formula, symmetry, case, experiment, theory, remark, result
(1 1 0)-oriented rocksalt barium selenide surface, Fm-3m, 14.1 Å thick film, "BaSe (cubic, Fm-3m): surface electron affinity = 0.95 eV (298 K)", PBE+D3, -, surface electron affinity 2.21 eV
BiSbSTe2, R3m, "two-dimensional crystal, 2-layer", -, HSE06@PBE, doubtful, surface electron affinity 4.19 eV
alpha-germanium monosulfide, -, "two-dimensional crystal, 2-layer", GeS (Pnma): surface electron affinity = 4.11 eV (photoemission ionisation energy minus band gap), LDA, -, surface electron affinity 3.76 eV
(10-10)-oriented MgZnSe2 surface, R-3m, 7.7 Å thick film, -, PBEsol, -, surface electron affinity 4.64 eV
GaTe, -, "sheet, -2.4% biaxial strain in its plane", -, LDA, -, electron affinity 3.90 eV
(1 1 0)-oriented Mg4ZnO5 surface, C2/m, 8.5 Å thick film, -, PBEsol, -, surface electron affinity 3.32 eV
zinc sulfate (ZnSO4), I-4, "(1 0 0) surface plane, 10.0 Å thick film", -, HSE06@PBE, -, surface electron affinity 3.56 eV
CuPt-ordered InGaP2, R3m, "(11-20) surface, 4.0 Å film", -, PBE+D3(BJ), -, surface electron affinity 3.51 eV
WMoS4, Pm, "two-dimensional crystal, 1 ML", -, r²SCAN+rVV10, -, surface electron affinity 4.09 eV
(1 0 0)-oriented Al5As4Sb surface, I-4m2, 4.1 Å thick film, -, PBEsol, -, surface electron affinity 3.75 eV
(1 0 0)-oriented Pb5S4Se surface, C2/m, 18.5 Å thick film, -, PW91, -, surface electron affinity 3.94 eV
delafossite LaCuO2, R-3m, "(11-20) surface, 9.6 Å film", -, HSE06, -, surface electron affinity 1.25 eV
silica (SiO2), I-4, "(1 1 0) surface plane, 18.8 Å thick film", SiO2 (phase not stated): surface electron affinity = 0.9 eV, PBE0@PBE, -, surface electron affinity 3.49 eV
(1 0 0)-oriented SnSiO4 surface, P-42_1m, 4.5 Å thick film, -, LAK, -, surface electron affinity 4.80 eV
(10-10)-oriented wurtzite germanium carbide surface, P6_3mc, 5.6 Å thick hydrogen-passivated film, -, PBEsol, -, surface electron affinity 1.66 eV
(11-20)-oriented 2H-gallium antimonide surface, -, 6.5 Å thick film, "GaSb (zinc blende, F-43m): surface electron affinity = 4.06 eV", revPBE+D3(BJ), -, surface electron affinity 4.30 eV